NbNi5Zn4 (space group P4/mmm)
functional: r²SCAN
Fermi-level density of states: 0.43 per eV per atom

zinc beryllium oxide (Zn2BeO3) (space group Imm2)
functional: r2SCAN+rVV10
effective hole mass m_h* along the direction of smallest mass: 0.57 m_e
maximum eigenvalue of the hole effective-mass tensor: 17.19 m_e
splitting between the spin-up and spin-down valence band maxima: 0.00 eV
energy separation between the highest and second-highest valence bands at the VBM k-point: 0.20 eV

Ti-Ni compound Ti2Ni (space group I4/mmm)
functional: r²SCAN
D(E) averaged from about 0.4 eV below to about 0.4 eV above E_F: 0.811 states/eV per atom

TiV3Ge2Si6 (space group C222), spin-orbit: if heavy
functional: r2SCAN with the coupling to phonons
Sommerfeld constant from r2SCAN with any spin-orbit coupling correction included: 15.01 mJ/(mol K²)

K6Po2O (space group P-3m1)
functional: r2SCAN+rVV10 shifted to the HSE06 gap
calculated absorption onset relative to the band gap: 0.04 eV
direct absorption onset at α = 10 μm⁻¹: 3.06 eV
direct absorption coefficient at 589 nm: 0.35 per μm
ideal PCE at 0.5 μm absorber thickness (direct transitions only): 18.7 %

Os-Ga compound OsGa3 (space group P42/mnm), +1.2% biaxial strain parallel to (001)
functional: r²SCAN
atomic volume: 18.0 Å3/atom

chromium niobium oxide (CrNbO4) (space group C2/m)
functional: r2SCAN+U
rms vibrational amplitude of chromium along a single axis at T = 298 K: 0.058 Å
rms vibrational amplitude of niobium along a single axis at T = 298 K: 0.056 Å
rms vibrational amplitude of oxygen along a single axis at T = 298 K: 0.079 Å

beta-BaZrF6(110) surface, terminated by 2 F over F, from the bulk band edges
functional: HSE
surface ionization potential: 10.19 eV

SrNi4O8 (space group R-3m)
functional: r2SCAN+U
compression modulus: 102 GPa

LaOsGeSi (space group P21/m)
functional: r²SCAN
closest Os–Si contact distance: 2.39 Å
closest Os–Ge contact distance: 2.46 Å
closest La–Si contact distance: 3.02 Å

lead cadmium chloride (PbCd3Cl8) (space group R-3m)
functional: r2SCAN+rVV10
formation energy from the elements: -1.40 eV atom⁻¹

Kurrol's salt (NaPO3) (space group P21/c)
functional: r²SCAN
atomic volume: 12.9 Å3/atom
measured: volume 13.00 Å³/atom (diffraction)